With an optimally tuned hybrid (PBE-based, with a spin-orbit correction), we obtain for NbInO₃ [No. 12] a theoretical direct–fundamental bandgap difference (optimally tuned hybrid functional) of 0.09 eV. With r²SCAN+rVV10, we obtain for Cs4AuH2Cl [P2/m] an E_above_hull of 51 meV atom⁻¹, an energy of cohesion of 2.38 eV atom⁻¹, a mass density of 4.29 g cm⁻³ and an energy of formation including the spin-orbit interaction of -0.749 eV atom⁻¹. Calculations on NaMg₂(SO₃)₂(OH)·H₂O [No. 2] with r²SCAN+rVV10 yield a shortest H–O distance of 0.97 Å, a shortest S–O distance of 1.51 Å, a shortest Mg–O distance of 2.02 Å and a shortest Na–O distance of 2.36 Å. Calculations on perovskite potassium tantalate (biaxially strained by -1% in the (110) plane) with PBEsol yield an electron effective mass m* of 0.38 mₑ. Experimentally, unstrained KTaO3 (perovskite, Pm-3m) has an electron mass of 0.8 m_e (density-of-states, Seebeck coefficient). With r²SCAN+rVV10, we obtain for CdNa₂GeS₄ [No. 82] a S-site V_zz of 13.8 ×10²¹ V/m², an EFG asymmetry parameter η at the S site of 0.46, a magnitude of the S quadrupole coupling constant of 23.2 MHz and a S NQR frequency ν_NQR (highest line) of 12.0 MHz. With HSE06, we obtain for interstitial As in BaSr2As2 [P-3m1] (remark: further charges may be stable) a (+3/+2) charge transition level above the VBM of 0.12 eV, a (+3/+2) charge transition level below the CBM of 1.90 eV, a (+2/+1) charge transition level above the VBM of 0.24 eV, a (+2/+1) charge transition level below the CBM of 1.79 eV, a (+1/−1) charge transition level above the VBM of 0.99 eV and a (+1/−1) charge transition level below the CBM of 1.03 eV. With r²SCAN, we obtain for the (10-12) surface of tantalum hemicarbide [No. 194] a specific surface energy of 2.86 J m⁻². With r²SCAN, we obtain for RhNiLa₂ [No. 38] a PDOS(E_F) of lanthanum 5d orbitals per eV per atom of La of 0.66, a PDOS(E_F) of lanthanum 4f orbitals per eV per atom of La of 0.064, a PDOS(E_F) of nickel 3d orbitals per eV per atom of Ni of 0.21 and a PDOS(E_F) of rhodium 4d orbitals per eV per atom of Rh of 0.19. Calculations on Ga₁₂HgCs₄Sb₆P₄ [No. 146] with HSE06 yield a theoretical bandgap energy of 0.33 eV. With HSE06, we obtain for half-Heusler RhHfSb a net magnetic moment μ of 0.00 Bohr magnetons per atom. Calculations on La3BiO3 [C2/m] with r²SCAN with spin–orbit coupling yield a SOC-induced valence-band spin splitting of 0.00 meV, a VB spin-splitting coefficient α of 0.00 eV Å, a SOC-induced conduction-band spin splitting of 0.00 meV and a SOC-induced spin-splitting parameter α (conduction band) of 0.00 eV Å. Calculations on Al₃Au₄AgY₂ [No. 115] with r²SCAN yield a mean atomic volume of 19.9 Å^3/atom. Calculations on the vacancy–P complex (Vac_Hf–P_Si) in zircon-type hafnium silicate with HSE06 (remark: the host may rearrange around P_Si–v_Hf(+2); P_Si–v_Hf can rearrange into a lower defect; shallow levels aren't counted) yield a maximum stable charge of 2 e. With HSE06, we obtain for Y₂SiSe [No. 123] a minimum optical phonon frequency ω_min at the Γ point (imaginary modes negative) of 101.0 cm⁻¹. Calculations on ScBiS₂ [No. 156] with r²SCAN+rVV10 yield a density of states at the Fermi level with spin-orbit coupling of 0.16 per eV per atom. With r²SCAN+rVV10, we obtain for Bi₃RhTe [No. 11] an average imaginary part of the interband relative permittivity (800–2500 nm) of 27. With r²SCAN, we obtain for Pt₄SrB₄ [No. 87] a Re(ε) at 633 nm of 2.8 and an imaginary part of the dielectric constant at a wavelength of 633 nm of 20. With r²SCAN+U, we obtain for MoGaF₆ [No. 148] a basal-plane hole effective mass of 27 mₑ and a hole effective mass along c of 14 mₑ. Calculations on Sn₃Pd₃Mg [No. 148] with r²SCAN yield an unscreened intraband plasma energy of 4.95 eV, a lowest bare plasma energy over all polarisations of 4.56 eV, a first (lowest) plasmon energy of 12.78 eV, a solar absorptance of an opaque sample of 43 %, a visible transmittance T_vis at a film thickness of 10 nm of 19 % and a width of the photon-energy range with hyperbolic dispersion of 0.00 eV. Calculations on Co₂CaTlBr₈ [No. 2] with HSE06 yield a theoretical lowest direct bandgap of 0.69 eV and a theoretical E_g^SOC of 0.70 eV. Calculations on In₂Co [No. 36] (7.5 GPa) with r²SCAN+SOC (remark: doubtful: it includes the strain energy of another functional's geometry) yield a relative enthalpy ΔH vs. the Fddd polymorph of 113.2 meV atom⁻¹. With r²SCAN shifted to the HSE06 gap, we obtain for LiSb₃O₈ [No. 14] a long-wavelength index of refraction of 1.93, an optical dielectric constant of 3.73, a refractive index n (λ = 589 nm) of 1.97, a double refraction at long wavelengths of 0.082, an optical birefringence at 589 nm of 0.080 and an Abbe coefficient of 31. Calculations on a Ga vacancy defect (Vac_Ga) in GaAg₂BSe₄ [No. 82] (growth conditions giving the lowest defect formation energy) with r²SCAN with HSE06 band edges yield a charge-state +3 formation energy (E_F at the VB maximum) of 1.32 eV, a charge-state +2 formation energy (E_F at the VB maximum) of 1.18 eV, a charge-state 0 formation energy (E_F at the VB maximum) of 1.47 eV, a charge-state -2 formation energy (E_F at the VB maximum) of 3.30 eV and a charge-state -3 formation energy (E_F at the VB maximum) of 4.21 eV. Calculations on HAsTeO₅ [No. 14] with r²SCAN+rVV10 yield a stiffness matrix element C11 of 70.9 GPa, a stiffness matrix element C12 of 22.5 GPa, a stiffness matrix element C13 of 33.7 GPa, a stiffness matrix element C22 of 84.2 GPa, a stiffness matrix element C23 of 16.6 GPa and a stiffness matrix element C33 of 61.9 GPa. Calculations on Mn3IrGe [P213] with r²SCAN yield an average QTAIM charge of Mn of 0.56 e, an average QTAIM charge of Ir of -1.58 e and an average QTAIM charge of Ge of -0.11 e. Calculations on AuUCsTe₃ [No. 63] with HSE06 (remark: doubtful) yield a theoretical bandgap energy of 1.10 eV. With PBEsol, we obtain for c-zirconium(IV) nitride a theoretical smallest direct gap of 0.754 eV. When it is measured, the band gap is 1.6 eV (cubic (c-Zr3N4)). Calculations on UCs₂S₄ [No. 139] with HSE06 yield a mean atomic volume of 33.5 Å^3/atom. Calculations on C₆H₄BrCu₂N₅ [No. 9] with r²SCAN+rVV10 yield a stiffness matrix element C11 of 202 GPa, a stiffness matrix element C12 of 22.0 GPa, a stiffness matrix element C13 of 23.3 GPa, a stiffness matrix element C22 of 24.2 GPa, a stiffness matrix element C23 of 11.8 GPa and a stiffness matrix element C33 of 83.9 GPa. With PBEsol, we obtain for PdLa₄O₇ [No. 12] (uniaxial strain ε = -3% along [100]) a mean atomic volume of 15.0 Å^3/atom. Experimentally, unstrained PdLa4O7 (C2/m) has a volume of 15.51 Å³/atom (diffraction). With r²SCAN, we obtain for TmNiGa [Pnma] a bulk resistivity at room temperature of 41.0 μΩ-cm. With r²SCAN, we obtain for ZnCuPtMn [No. 216] a volume-specific absorption cross-section σ_abs/V of a small sphere in H₂O (400–700 nm) of 17 μm²/μm³ and a volume-specific absorption cross-section σ_abs/V of a small sphere in H₂O (700–1350 nm) of 4.6 μm²/μm³.